Calculations on NbVS2Se2 (space group P-3m1) with rVV10 yield a volume of 20.3 Å^3/atom. Calculations on gamma-BrCu (r²SCAN-relaxed geometry) with AFQMC (remark: in a supercell of 8 atoms, carried to the infinite crystal by the RPA) yield a volume of 22.9 Å^3/atom. In experiments on BrCu (F-43m), the volume is 23.09 Å³/atom (diffraction). Calculations on MgS3Sr2 (space group P-3m1, No. 164) with r2SCAN meta-GGA yield a volume of 24.0 Å^3/atom. With r2SCAN meta-GGA, we obtain for CuFeTa2 (space group P4/mmm, No. 123) a volume of 14.6 Å^3/atom.